Calculated properties

SrAl2Te4 (space group I422) by hybrid DFT (HSE06) -> theoretical minimum direct band gap 2.32 eV
Co2Ca3Te2O12 (space group P1) by hybrid DFT (HSE06) -> theoretical minimum direct band gap 3.02 eV, theoretical SOC-corrected band gap 2.90 eV
BaCuP (barium copper phosphide) (space group P213) by hybrid DFT (HSE06) -> theoretical minimum direct band gap 1.73 eV
orthorhombic lead dibromide by hybrid DFT (HSE06) -> theoretical minimum direct band gap 4.18 eV, theoretical SOC-corrected band gap 3.41 eV, theoretical minimum direct band gap with spin-orbit coupling 3.50 eV; vs lab value: optical gap 3.97 eV (8 K, polarized reflectance), band gap 4.23 eV (from exciton spectrum)
BaPtS3 (barium platinum sulfide) (space group P63/mmc) by DFT (r2SCAN) -> theoretical minimum direct band gap 1.17 eV, theoretical SOC-corrected band gap 0.97 eV
K2CeYSe4 (space group P2/m) by r2SCAN+rVV10 -> theoretical minimum direct band gap 0.86 eV
PtZn3Eu4Ba4O15 (space group P63mc) by hybrid DFT (HSE06) -> theoretical minimum direct band gap 2.00 eV
potassium metaborate (space group R-3c) by revTPSS -> theoretical minimum direct band gap 4.48 eV
K3FeAs2 (potassium iron arsenide) (space group Ibam) by r2SCAN+rVV10 -> theoretical minimum direct band gap 0.82 eV
intermetallic Cs2LiScBi2 (space group Ibam) by hybrid DFT (HSE06) -> theoretical minimum direct band gap 1.45 eV, theoretical SOC-corrected band gap 1.28 eV, theoretical minimum direct band gap with spin-orbit coupling 1.31 eV
Na4Fe3AlO8 (space group P1) by hybrid DFT (HSE06) -> theoretical minimum direct band gap 4.73 eV
karrooite (magnesium dititanate) (space group Cmcm) by hybrid DFT (HSE06) -> theoretical minimum direct band gap 4.58 eV, crystal density 3.68 g/cm3, energy above the lowest-energy combination of other phases -9 meV per atom; vs lab value: band gap 3.6 eV (298 K), density 3.58 g/cm³